Calculated properties

According to HSE06, NaSmF4 (P1) (remark: 4f levels left out) has a theoretical minimum direct band gap of 9.64 eV.
At the r2SCAN level, HgGeF6 (R-3) (remark: without LO-TO splitting) shows a highest Γ-point phonon frequency of 633 1/cm.
At the r2SCAN+rVV10 shifted to the HSE06 gap level, SrCaMgSbP (Cmc21) shows a refractive index extrapolated to infinite wavelength of 2.83, a high-frequency dielectric constant of 8.02, a refractive index at 589 nm of 3.35, a Δn(λ → ∞) of 0.043, a birefringence value (Δn) at λ = 589 nm of 0.195 and an energy at which direct absorption first reaches 1 per micrometre of 1.66 eV.
According to HSE06, on the structure from r2SCAN, Gd2WO6 (P212121) has a high-frequency dielectric constant of 4.17.
According to HSE06, α-ZrNCl (Pmmn) has a theoretical minimum direct band gap of 2.91 eV and a theoretical band gap in the presence of spin-orbit coupling of 2.91 eV. When ZrNCl (R-3m) is measured, the smallest direct gap is 3.4 eV (at an unstated temperature, by optical absorption) and the band gap is 3.0 eV.
According to HSE06, electrons in Nd4Cu2O7 (C2/m) has a peak relaxation-time-normalized power factor at 300 K of 8.9 ×10¹⁰ W/(m K² s), a peak relaxation-time-normalized power factor at 600 K of 23 ×10¹⁰ W/(m K² s) and a peak relaxation-time-normalized power factor at 900 K of 40 ×10¹⁰ W/(m K² s).
According to r2SCAN, a substitutional Ca impurity at the Nb site in A15 Nb3Au (1 out of 24) has a lattice parameter along the a axis of 5.240 Å, a ⟨d⟩ from the doped site to its 14 NNs of 3.101 Å and a change in average atomic volume of 1.348 %.
According to r2SCAN+rVV10, cubic ScPd3 (110) on hexagonal CaIn2P2 (10-10) has a shortest distance across the interface of 2.34 Å and an interface dipole (ID) of 0.77 eV.
According to r2SCAN+rVV10, HgInSeCl (P3m1) has an effective mass of holes in the a–b plane of 0.85 mₑ and a c-axis hole effective mass of 1.2 mₑ.
According to r2SCAN, Ca2Ir2Ge2B (C2/m) (remark: metallic, and in good metals electrons carry most of the heat) has a ratio of bulk to shear moduli (K/G) of 1.81, a vl of 4.43 km s⁻¹, a shear sound velocity of 2.50 km s⁻¹, a mean sound speed of 2.78 km s⁻¹, a θD of 312 K and a glass limit of κ_lat of 0.75 W/m·K.
At the HSE06 + SOC level, holes in Ca2BN2F (Pnma) shows a peak relaxation-time-normalized power factor at 300 K of 4.7 ×10¹⁰ W/(m K² s), a peak relaxation-time-normalized power factor at 600 K of 11 ×10¹⁰ W/(m K² s) and a peak relaxation-time-normalized power factor at 900 K of 16 ×10¹⁰ W/(m K² s).
At the r2SCAN level, Ba2Pt3CuSn4 (P-4m2) shows a Ba 5d PDOS at EF (states/eV/Ba atom) of 0.52, a Pt 5d PDOS at EF (states/eV/Pt atom) of 0.26, a Cu 3d PDOS at EF (states/eV/Cu atom) of 0.13, a Sn 5s PDOS at EF (states/eV/Sn atom) of 0.044 and a Sn 5p PDOS at EF (states/eV/Sn atom) of 0.54.
At the HSE06 + SOC level, Ba2PtO3 (Immm) shows an intrinsic a-axis thermopower at 900 K of -666 μV K⁻¹, a Seebeck coefficient Sb of the undoped material at 900 K of -669 μV K⁻¹ and a Seebeck tensor component Scc at 900 K without doping of -1038 μV K⁻¹.
At the r2SCAN level, a film of AlCo on amorphous HfO2 (remark: a learned potential made the glass) shows a metal work function after separation from the dielectric of 4.179 eV and a work of separation W_sep without relaxation of 2.383 J/m².
At the r2SCAN shifted to the HSE06 gap level, TlScSb2O8 (Cmmm) shows a theoretical absorption threshold measured from the band-gap energy of 0.76 eV, an energy at which direct absorption first reaches 10 per micrometre of 4.26 eV, a direct absorption coefficient at 589 nm of 0.00 per μm and a η_max of an ideal 0.5 μm thick solar cell (direct transitions only) of 1.2 %.
At the LDA level, Sc2TiInO6 (R3) (at 6 GPa) (remark: doubtful: the smearing may have much effect on the result) shows an electronic DOS in a window of about ±0.2 eV centered on the Fermi energy of 0.500 states/eV per atom, a spin polarization near EF of 53.28 % and a maximum local spin moment of 0.467 μ_B.